[r²SCAN] BaNb2Xe5F22 (space group Fmmm): electron DOS effective mass = 1.5 mₑ, effective density of states for electrons at T = 300 K = 4.6e+19 cm⁻³, energy separation to the next conduction band = 0.25 eV, valence-band hole effective mass = 4.4 mₑ, hole density-of-states effective mass = 5.1 mₑ, effective density of states at the valence band edge at 300 K = 2.9e+20 cm⁻³
[r²SCAN] BaRuIrB2 (space group I-4m2): formation energy = -0.5 eV per atom
[r2SCAN+rVV10] (NH4)2PdBr6 (space group Fm-3m): energy above the convex hull = 8 meV/atom, atomization energy per atom = 2.98 eV per atom, density ρ = 3.86 g cm⁻³
[PBEsol] InHfSb (space group P4/nmm): min. optical phonon freq. at Γ (imag. as negative) = 57.48 cm⁻¹
[r2SCAN+rVV10 with HSE06 band edges] Ba(AsF6)2 (space group P1), Si dopant on an As site (Si_{As}), at (0.9, 0.67, 0.74), Wyckoff 1a (remark: further charges may be stable): unpaired electron count at charge 0 = 1, unpaired electron count at charge -1 = 0.00
[r2SCAN with HSE06 band edges] alpha-AlF3 (space group R-3c), Cl on F's site: unpaired electron count at charge +2 = 0.00, unpaired electron count at charge +1 = 1, unpaired electron count at charge 0 = 0.00
[HSE06 + SOC] sulvanite Cu3NbTe4: intrinsic Seebeck coefficient at 900 K = 340 μV/K
[r2SCAN+DMFT at 600 K with a fixed double counting, paramagnetic] TiFeNi6 (space group P4/mmm), double counting: fixed, kelvin: 600: DMFT bandgap Eg in the PM phase = 0.0 eV, largest long-lived local moment along one axis in paramagnetic DMFT = 2.63 μB, largest instantaneous local magnetic moment along one axis from DMFT = 2.83 μB
[r2SCAN+rVV10] Nb5B6(010)/Al(100) interface: work of separation = 3.97 J/m^2, minimum atom–atom distance between film and substrate = 2.60 Å, contact potential difference Φ(Nb5B6) − Φ(Al) = -0.0842 eV
[r²SCAN] CaNb2O4 (space group Pbcm): formation energy = -2.9 eV per atom
[r²SCAN] ScZrOsIr (space group F-43m): density ρ = 12.60 g cm⁻³, atomization energy per atom = 7.08 eV per atom, DOS at the Fermi level = 0.17 per eV per atom
[r2SCAN+rVV10] non-crystalline As0.16S0.84 (remark: a learned potential made the glass): density ρ = 2.37 g cm⁻³
[an estimate of Ce³⁺'s light (PBEsol ΔSCF and a learned potential's force constants, scaled to measurement)] Gd3Si6N11 (space group P4bm): estimated photon energy of 5d → 4f emission from trivalent cerium = 2.01 eV
[LDA] Hg5SeTe4 (100) surface (space group I-4), t_film = 5.1 Å: E_vac − E_VBM = 5.3 eV
[r²SCAN] SrCoIrSi2 (space group I-4m2): 11 component of the elastic stiffness tensor in Voigt notation = 247 GPa, 12 component of the elastic stiffness tensor in Voigt notation = 83.4 GPa, 13 component of the elastic stiffness tensor in Voigt notation = 52.8 GPa, 33 component of the elastic stiffness tensor in Voigt notation = 85.4 GPa, 44 component of the elastic stiffness tensor in Voigt notation = 87.5 GPa, 66 component of the elastic stiffness tensor in Voigt notation = 107 GPa
[r²SCAN] PdCu2Ga2 (space group C2/m): volume-normalized absorption cross section of a small nanosphere in water (400–700 nm) = 19 μm²/μm³, volume-normalized absorption cross section of a small nanosphere in water (700–1350 nm) = 4.0 μm²/μm³
[LDA] Cd4Al6O12S (space group I-43m), neutral O vacancy, 46-atom cell, from the pure elements (remark: doubtful: it includes the strain energy of another functional's geometry): formation energy = 5.9 eV
[r²SCAN] HfNbFe3Rh (space group P4mm): formation energy = -0.2 eV per atom
[r²SCAN] TlHCO2 (space group Pnna): C-site Vzz = 4.14 ×10²¹ V/m², EFG asymmetry (C) = 0.42, O-site Vzz = -11.8 ×10²¹ V/m², EFG asymmetry (O) = 0.50, O quadrupolar coupling magnitude = 7.28 MHz, maximum oxygen nuclear quadrupole resonance (NQR) frequency = 2.09 MHz
[r²SCAN] quadruple perovskite SrCu3Sn4O12: effective density of states at the valence band edge at 300 K = 5.2e+20 cm⁻³, spacing between the uppermost valence band and the next one of like spin = 0.00 eV, energy separation between the spin-up and spin-down valence-band maxima = 0.46 eV
[r²SCAN] Pd8Se (space group P-62m): ε2 at 3 eV excluding the intraband (Drude) term = 10, ε2 at 5 eV excluding the intraband (Drude) term = 5.6
[r²SCAN] TiNbZnSn (space group Pmmm): compression modulus = 134 GPa
[r2SCAN+rVV10] Y2MgTe4 (space group C2/m): shear modulus of elasticity = 22.0 GPa, modulus of elasticity = 55.7 GPa, Poisson ratio = 0.27, density ρ = 5.28 g cm⁻³, incompressibility K = 39.6 GPa, universal anisotropy index A^U = 0.51
[r²SCAN] Dy2TmN3 (space group P-3m1): hole effective mass mh* in the (001) plane = 0.46 mₑ, hole effective mass along c = 0.49 mₑ
[r²SCAN] La2Mg4RuCu (space group Amm2): Cu quadrupolar coupling magnitude = 28.8 MHz, maximum copper nuclear quadrupole resonance (NQR) frequency = 14.4 MHz
[HSE06] non-crystalline Si–O (33.3 at.% Si and 66.7 at.% O), Mn dopant on a Si site (Mn_{Si}), arithmetic mean over sites (remark: this method failed its lab check; a learned potential made the glass; HSE06 spreads holes too much in silica): Hubbard correlation energy U_eff of the center with charge 0 = 2.13 eV, Hubbard correlation energy U_eff of the center with charge -1 = 2.60 eV
[r²SCAN] Ni21InB20 (space group Pm-3m): unscreened Drude ħω_p = 2.52 eV, position of the lowest plasmon resonance = 11.74 eV, −Re(ε)/Im(ε) at a wavelength of 633 nm = 0.02, solar-weighted absorptance of an optically thick sample = 48 %, fraction of daylight transmitted by a 10-nm-thick film = 34 %, interband ε2 averaged over 800–2500 nm = 29
[r2SCAN+U] Cu5Mn7O16 (space group C2/m): formation energy = -1.5 eV per atom
[r2SCAN+rVV10] Sr2Si2Se5 (space group P21/c): linear pressure coefficient of Eg = -18.9 meV/GPa, calculated dE_g/d ln V = 0.70 eV, calculated direct-gap volume deformation potential aV = -0.38 eV, incompressibility K = 37.2 GPa
[PET-OMat-S (machine-learned potential)] W3MoCu2Al10 (space group P4/mmm): compression modulus = 146 GPa
[r2SCAN+rVV10 shifted to the HSE06 gap] C7H2AgI3O2 (space group P21/c): refractive index at 589 nm nearly normal to the bc plane = 1.99, refractive index nb at 589 nm = 2.08, index of refraction at 589 nm for light polarized 4° from the c-axis = 2.20
[r2SCAN+U+rVV10 shifted to the HSE06 gap] Cr3SBr7 (space group P3m1): static refractive index n(0) = 2.28, electronic contribution to the dielectric constant = 5.18, refractive index at 589 nm = 2.46, birefringence in the long-wavelength limit = 0.132, 589 nm birefringence = 0.178, direct optical absorption onset E_onset at 1 μm⁻¹ = 2.78 eV